1. Li2C2 [Immm]: r²SCAN V/N 11.7 Å3/atom [expt.: volume = 11.99 Å³/atom (diffraction)]
2. CrZnMg30O32 [P4/mmm, tetragonal]: r2SCAN+U distance to the convex hull 28 meV atom⁻¹, density 3.77 g/cm^3
3. SrCaC2O6 [Pmc21, orthorhombic]: GW (G₀W₀@r2SCAN) calculated band gap 8.31 eV
4. LiSrGdS3 [C2/m]: r²SCAN distance to the convex hull 0.0 meV atom⁻¹, crystal binding energy relative to isolated atoms 4.91 eV per atom, density 4.19 g/cm^3